HoScO3 [Pnma], at 300 K; r²SCAN; phononic part of the thermal conductivity for heat flow along the crystallographic a axis 2.7 W/(m·K); κ_lat (b axis) 2.8 W/(m·K); lattice thermal conductivity κ_l in the c direction 2.7 W/(m·K)
HfIn₂O₅ [Cmcm]; r²SCAN; degree of elongation of the equilibrium particle shape 1.11; flatness of the Wulff construction 1.04; percentage of total facet area from the dominant form in the equilibrium morphology 43 %; average surface energy of the equilibrium crystal shape 1.03 J m⁻²; E_form (5 nm NP) -2.382 eV atom⁻¹; Wulff crystal sphericity 0.875
RuY₂ [I4/mmm]; r2SCAN+rVV10; R at λ = 450 nm 43 %; R at λ = 550 nm 48 %; R at λ = 633 nm 51 %; R at λ = 650 nm 52 %
Al₂ScZr₂ [P4/mbm]; r²SCAN; real part of the dielectric function at 633 nm 0.72; dielectric loss factor ε″ at 633 nm wavelength 12
IrPt₂Rh [Pmm2]; r²SCAN; Rh-4d N(E_F) per eV per Rh atom 1.51; Ir-5d N(E_F) per eV per Ir atom 1.35; Pt-5d N(E_F) per eV per Pt atom 1.01
Mo2C [R-3m], (11-20) surface, 8.9 Å film; HISS; electron work function 3.97 eV; vs lab value: Mo2C (phase not stated): work function 4.74 eV
melt-quenched amorphous Hf₂Si₂N₂O₅, Ni-for-Si substitution (NiSi), site-averaged; HSE06 (remark: this method failed its lab check in oxides; a learned potential made the glass); E(2-/3-) - E_VBM 3.84 eV; E_CBM - E(2-/3-) 0.55 eV
LiF, Schottky pair, rock-salt; RPA+ on r2SCAN's orbitals; unbound formation energy (fully charged constituents) 2.33 eV
Cl₆CsIn₂La [R3]; r2SCAN+rVV10 shifted to the HSE06 gap; n_o(589 nm) 1.92; refractive index at 589 nm for light polarized along c 1.91
melt-quenched amorphous silicon lanthanum zirconium oxide (Si₀.₅₂La₀.₂₅Zr₀.₂₃O₁.₈₇₅); r2SCAN+rVV10 (remark: a learned potential made the glass; this method failed its lab check; its conductivities tend to be low); κ_AF at 300 K 0.673 W/(m·K); thermal diffusivity (300 K) 0.330 mm²/s
TiTa5Nb4 [C2/m]; r²SCAN; Im ε_inter at ħω = 3 eV 17; Im ε_inter at ħω = 5 eV 20
As₂Eu₂KRb [P4mm]; r2SCAN+rVV10; ab-plane hole mass 24 m0
Al₃IrLa₂ [P6₃/mmc]; r²SCAN; 11 component of the elastic stiffness tensor in Voigt notation 101 GPa; 12 component of the elastic stiffness tensor in Voigt notation 52.0 GPa; 13 component of the elastic stiffness tensor in Voigt notation 75.9 GPa; 33 component of the elastic stiffness tensor in Voigt notation 152 GPa; 44 component of the elastic stiffness tensor in Voigt notation 64.4 GPa
Ba3W2O9 [R-3c]; r²SCAN; ratio of bulk modulus to shear modulus 3.00; longitudinal acoustic velocity 3.89 km s⁻¹; transverse speed of sound 1.87 km s⁻¹; average acoustic velocity 2.10 km s⁻¹; characteristic Debye temperature Θ 254 K; κ_min 0.70 W/(m·K)
Pt₄Se₁₀Sn [P3̄m1], neutral Pt interstitial (Ptᵢ), 45-atom simulation cell; r2SCAN+D3(BJ); maximum host-atom displacement Δr_max 0.426 Å
RaFe2(P2O7)2 [P-1]; r2SCAN+U; convex hull distance ΔE_hull 0.0 meV per atom; ρ 3.92 g/cc; energy of formation including the spin-orbit interaction -2.491 eV atom⁻¹
antiperovskite NPSr₃ [Pm3̄m]; r2SCAN+SOC (remark: The undoped crystal's own electrons and holes change the coefficient by 10 μV/K or more up to 10¹⁸ per cm³ at 900 K, and the second set's often at heavier doping and lower temperature too. Those values hang on the gap, and on giving electrons and holes the same relaxation time. r2SCAN usually makes a gap too narrow. HSE06 gives these bands a gap of 1.29 eV); 600 K conductivity-to-relaxation-time ratio (undoped) 0.0028 ×10¹⁸ per Ω m s; 900 K conductivity-to-relaxation-time ratio (undoped) 0.068 ×10¹⁸ per Ω m s
Ca₃PSb [Pmmn]; r2SCAN+rVV10; rms displacement of P along the a axis at 298 K 0.093 Å; square root of the b-axis mean-square displacement of P at 298 K 0.090 Å; rms vibrational amplitude of phosphorus in the c direction at 298 K 0.093 Å
HfK₂Li₂S₄ [C2/m], +1.12% [010]/[001] shear strain; r²SCAN; calculated band gap 1.85 eV
C₁₂H₄Cl₄O₂ [P1̄]; r2SCAN+rVV10; convex hull distance ΔE_hull 295 meV per atom; E_coh per atom 5.25 eV atom⁻¹; ρ 1.86 g/cc
BiFO₃S [P2₁/m]; HSE06; calculated smallest direct band-gap energy E_g,dir 4.68 eV; calculated E_g (with SOC) 3.56 eV; calculated minimum direct band gap with spin-orbit coupling 3.58 eV
PtSTe/Mo₀.₅W₀.₅S₂ van der Waals heterostructure; r2SCAN+rVV10; interlayer binding energy per unit area 16.16 meV Å⁻²; interlayer spacing 3.65 Å; dipole-induced potential step at the interface -0.112 eV
CoNi₂Pt [Pmm2]; r²SCAN; magnitude of m_s(Co) with SOC 2.12 μB; magnitude of m_s(Ni) with SOC 0.84 μB; magnitude of m_s(Pt) with SOC 0.37 μB; total spin mag. moment incl. SO coupling 3.88 μB per formula unit
Na₄O₈TlY₃ [R3̄m]; r²SCAN; V_zz(Tl) 8.71 ×10²¹ V/m²; η of the EFG at Tl 0.00; V_zz(Y) 5.72 ×10²¹ V/m²; η of the EFG at Y 0.52
C₇H₆Cl₄N₂O₂ [Cc]; r2SCAN+rVV10; carbon 2p occupation number per atom 2.4; mean energy of the filled carbon 2p states measured from the valence band edge -5.78 eV; hydrogen 1s occupation number per atom 0.6; mean energy of the filled hydrogen 1s states measured from the valence band edge -7.00 eV; oxygen 2p occupation number per atom 4.7; mean energy of the filled oxygen 2p states measured from the valence band edge -3.42 eV
Tl2Nb3Br9 [C2/m]; HSEsol; mean atomic volume 29.1 Å³/atom; vs lab value: volume 28.82 Å³/atom (diffraction)
BeGeAsP [I212121], (110) surface, ending in As over BeGe, from the bulk band edges; HSE06; surface electron affinity 4.11 eV
Ag₂PdSr₆ [P2₁/c]; r²SCAN; electronic density of states at the Fermi level N(E_F) 0.66 per eV per atom
Co2Ge3O8 [C2/m]; r2SCAN+U; slope of E_g versus pressure 28.4 meV/GPa; calculated band gap volume deformation potential -4.68 eV; calculated direct band gap deformation potential ∂E_g,dir/∂ln V -4.68 eV; volume scaling exponent of the magnetic moment 0.02; bulk modulus (K) 164 GPa
orthorhombic perovskite BaHfS₃; r²SCAN; b-axis hole effective mass 1.5 m0; m_h* (∥ c) 1.7 m0; a-axis hole mass m_h,a 1.8 m0
S₄Sc₂Zn [Pnma]; r²SCAN; convex hull distance ΔE_hull 29 meV per atom; E_coh per atom 4.87 eV atom⁻¹; ρ 3.25 g/cc
Hg₂MgSe₃ [Imm2]; r2SCAN+rVV10; 11 component of the elastic stiffness tensor in Voigt notation 77.0 GPa; 12 component of the elastic stiffness tensor in Voigt notation 33.8 GPa; 13 component of the elastic stiffness tensor in Voigt notation 47.5 GPa; 22 component of the elastic stiffness tensor in Voigt notation 74.8 GPa; 23 component of the elastic stiffness tensor in Voigt notation 46.1 GPa; 33 component of the elastic stiffness tensor in Voigt notation 60.6 GPa